PbAlO(BO3) (space group Pnma) / r2SCAN meta-GGA / shortest B–O bond length: 1.38 Å / shortest Al–O bond length: 1.83 Å / shortest Pb–O bond length: 2.33 Å
tetragonal intermetallic Mg5AgSn4 (space group P4/mmm, no. 123) / PBEsol+D3(BJ) (remark: doubtful) / near-Fermi-level density of states (DOS, window half-width ≈ 0.4 eV): 0.437 states/eV per atom
monoclinic C4H6N11NaO2 (space group C2/c, no. 15), electrons as charge carriers / HSE06 + spin-orbit coupling / thermoelectric power at 900 K and a carrier density of 1e+18 cm⁻³: -772 μV K⁻¹ / thermoelectric power at 900 K and a carrier density of 1e+19 cm⁻³: -574 μV K⁻¹ / thermoelectric power at 900 K and a carrier density of 1e+20 cm⁻³: -375 μV K⁻¹ / thermoelectric power at 900 K and a carrier density of 1e+21 cm⁻³: -173 μV K⁻¹
cubic Ga8As7N (space group F-43m, no. 216) / r2SCAN meta-GGA / total solar absorptance of an opaque surface: 68 % / fraction of daylight transmitted by a 10-nm-thick film: 57 % / average imaginary part of the interband relative permittivity (800–2500 nm): 2.0
orthorhombic intermetallic Ru3IrGa4 (space group Pmmm, no. 47) / r2SCAN meta-GGA (remark: metallic, and in good metals electrons carry most of the heat) / ratio of bulk modulus to shear modulus: 2.25 / vl: 5.57 km s⁻¹ / transverse wave speed cT: 2.94 km s⁻¹ / vm: 3.29 km s⁻¹ / Debye temperature (ΘD): 411 K / minimum lattice thermal conductivity κ_min: 1.1 W/(m·K)
tetragonal barium calcium palladium oxide (BaCaPd2O5) (space group P4/nbm, no. 125) / r2SCAN meta-GGA / atomic volume: 13.5 Å^3/atom
high-pressure clinoenstatite (MgSiO3) (space group C2/c), Al on Si's site / r2SCAN with HSE06 band edges / ZPL (e⁻ capture at q = 0): 5.06 eV / Franck-Condon shift dFC for capture of an electron by a center of charge 0: 1.38 eV / average phonon energy ⟨ħω⟩ for electron trapping at a defect of charge 0: 76 meV / lower limit of the Huang-Rhys parameter for electron capture at q = 0: 18.1 / classical electron capture barrier for charge state 0: 2.46 eV / emission maximum assuming radiative electron capture by a center of charge 0: 3.68 eV
NpP2BrO8 (space group P-1) / r2SCAN meta-GGA / absolute value of the spin moment μS at the Np site (SOC included): 1.69 μB / total spin moment M_spin with spin–orbit coupling (SOC): 1.87 μB per formula unit
Ba4Pd4Li3CuZn4 (space group R3m) / AM05 / near-Fermi-level density of states (DOS, window half-width ≈ 0.4 eV): 0.529 states/eV per atom
cubic BaCl2 (space group Fm-3m) / r2SCAN+rVV10 / elastic constant C11: 58.3 GPa / elastic constant C12: 22.5 GPa / elastic constant C44: 11.0 GPa
hexagonal Sb2Te (space group P-3m1, no. 164) / r2SCAN+rVV10 / intensity reflection coefficient at 450 nm: 77 % / intensity reflection coefficient at 550 nm: 72 % / intensity reflection coefficient at 633 nm: 72 % / intensity reflection coefficient at 650 nm: 71 %
MoSTe/PbI2 heterobilayer / r2SCAN+rVV10 with HSE06 band edges / conduction band discontinuity ΔEc (positive if higher in MoSTe): 0.986 eV
rhombohedral intermetallic La2Zn15In2 (space group R-3m, no. 166) / r2SCAN meta-GGA / intensity reflection coefficient at 450 nm: 71 % / intensity reflection coefficient at 550 nm: 70 % / intensity reflection coefficient at 633 nm: 68 % / intensity reflection coefficient at 650 nm: 67 %
monoclinic C8H16MnN6O8 (space group P21/c, no. 14) / r2SCAN+rVV10 / on-site magnetic moment m_Mn: 4.23 μB
orthorhombic intermetallic VWMo3 (space group Cmcm, no. 63) / r2SCAN meta-GGA / free-carrier plasma energy without interband screening: 6.47 eV / lowest unscreened intraband plasma energy over electric-field directions: 6.21 eV / lowest volume plasmon energy Ep: 11.03 eV / localized surface plasmon resonance quality factor −ε1/ε2 at 633 nm: 0.03 / total solar absorptance of an opaque surface: 35 % / fraction of daylight transmitted by a 10-nm-thick film: 15 %
tetragonal tin silicide (SnSi5) (space group I-4m2, no. 119) / DFT-LDA (remark: doubtful: it includes the strain energy of another functional's geometry) / formation enthalpy: 0.09 eV/atom
monoclinic intermetallic Co2Pt2Ni3 (space group Cm, no. 8) / HSE06 hybrid DFT / formation enthalpy: -0.33 eV/atom
cubic barium indium ruthenium oxide (Ba2InRuO6) (space group Fm-3m, no. 225) / r2SCAN meta-GGA / band gap pressure coefficient: -3.3 meV/GPa / calculated band gap volume deformation potential: 0.52 eV / logarithmic derivative of the magnetic moment with respect to volume: 0.13 / bulk modulus: 156 GPa
Cr5CoIr6 (space group Immm) / r2SCAN meta-GGA / intraband plasma frequency: 3.38 eV / √⟨v_F²⟩: 2.75 ×10⁵ m/s / ρ0 × λ: 13.0 ×10⁻¹⁶ Ω m² / lowest plasma frequency ωp: 2.79 eV / largest principal plasma frequency: 4.24 eV / ρ × λ (best axis): 8.45 ×10⁻¹⁶ Ω m²
L10 RhV, -1% uniaxial strain along [100] / r2SCAN meta-GGA / atomic volume: 13.3 Å^3/atom [experiment: unstrained RhV (P4/mmm): volume 13.58 Å³/atom (diffraction)]
trigonal lanthanum yttrium neptunium oxide (LaYNpO6) (space group P-31c, no. 163) / r2SCAN+U / opposite-spin valence band edge below the VBM: 0.17 eV / width of the fully spin-polarized energy window above the CBM: 0.11 eV
C12H8FeN10 (space group C2/m), electrons / r2SCAN + spin-orbit coupling (remark: The undoped crystal's own electrons and holes change the coefficient by 10 μV/K or more up to 10¹⁸ per cm³ at 900 K, and the second set's often at heavier doping and lower temperature too. Those values hang on the gap, and on giving electrons and holes the same relaxation time. r2SCAN usually makes a gap too narrow. HSE06 gives these bands a gap of 2.90 eV; The electrons are so heavy that they may hop rather than move in bands, which the calculation assumes) / thermoelectric power at 300 K and a carrier density of 1e+18 cm⁻³: -706 μV K⁻¹ / thermoelectric power at 300 K and a carrier density of 1e+19 cm⁻³: -507 μV K⁻¹ / thermoelectric power at 300 K and a carrier density of 1e+20 cm⁻³: -310 μV K⁻¹ / thermoelectric power at 300 K and a carrier density of 1e+21 cm⁻³: -117 μV K⁻¹
tetragonal intermetallic Ti2Pd3Ag (space group P4/mmm, no. 123) / r2SCAN meta-GGA / resistivity × MFP, worst axis: 13.9 ×10⁻¹⁶ Ω m²
tetragonal calcium ruthenium rhodium boride (CaRuRhB2) (space group I-4m2, no. 119) / r2SCAN meta-GGA / atomic volume: 15.2 Å^3/atom
tetragonal SnCd2SiAs4 (space group I-42m, no. 121), +1.2% uniaxial strain along [100] / r2SCAN meta-GGA / unit cell dimension c: 12.24 Å / density ρ: 5.326 g/cm^3 / mean NN distance: 2.480 Å / shortest As–neighbor distance in the first coordination shell: 2.384 Å / distance from As to its farthest first-shell neighbor: 2.671 Å / strain averaged over the two transverse directions: -0.428 %
Sr3Ti2SnO9 (space group P-3m1) / MACE-MPA-0 (machine-learned potential) (remark: without LO-TO splitting) / maximum zone-center phonon frequency (no LO-TO splitting): 784 cm-1
monoclinic Rb4TeSeS4 (space group Cm, no. 8) / r2SCAN meta-GGA / lowest optical phonon frequency at Γ (imaginary shown as negative): 44.98 cm-1
rhombohedral cadmium aluminum bismuth sulfide (CdAlBiS) (space group R3m, no. 160) / AK13 (remark: doubtful) / average high-frequency dielectric constant: 8.195 / directionally averaged long-wavelength refractive index: 2.863
NbNiSi2 (space group P4/nmm) / r2SCAN meta-GGA / Nb-4d N(EF) per eV per Nb atom: 0.67 / Ni-3d N(EF) per eV per Ni atom: 0.42 / Si-3p N(EF) per eV per Si atom: 0.097
tetragonal silver indium gallium telluride (Ag2InGaTe4) (space group I-4, no. 82), Mg_In, in the growth that favours it most / r2SCAN+rVV10 with HSE06 band edges / E_f(q = 0, EF = E_VBM): 0.71 eV / E_f(q = -1, EF = E_VBM): 0.75 eV
weberite-type GaNiNa2F7 / r2SCAN+U and HSE06 / ε_inf: 2.02 / optical index n: 1.42 / birefringence: 0.015 / sub-bandgap reflectance: 0.030 / clamped-ion polarisability: 8.17 Å³ per formula unit / highest polar longitudinal optical phonon frequency: 610 cm-1
LiCd2GaS4 (space group I-42m) / vdW-DF-C09 / average electron effective mass: 0.20 m₀